{"compound": "Na2In2IrO6", "space_group": "C2/m", "method": "HSE", "calculated energy band gap [eV]": 1.22}
{"compound": "PtTe (1 0 1)", "space_group": "P42/mmc", "system": "3.4 Å slab", "observed": "bulk PtTe (R-3m): band gap = 0 eV (a metal, no gap)", "method": "r²SCAN", "calculated energy band gap [eV]": 0.00}
{"compound": "SiS2", "space_group": "P42/mcm", "method": "HSE", "calculated energy band gap [eV]": 4.21}
{"compound": "C4H10Br2CuN10", "space_group": "P-1", "method": "HSEsol", "calculated energy band gap [eV]": 2.90}
{"compound": "BaMgMo2O8", "space_group": "P-3m1", "method": "HSE", "calculated energy band gap [eV]": 5.71}
{"compound": "ZnSnAsP", "space_group": "Cc", "method": "r²SCAN+rVV10", "calculated energy band gap [eV]": 0.80}
{"compound": "CaIr2In7", "space_group": "I4/mmm", "method": "HSE", "calculated energy band gap [eV]": 0.00}
{"compound": "MnZn5", "space_group": "Cmmm", "method": "r²SCAN", "calculated energy band gap [eV]": 0.00}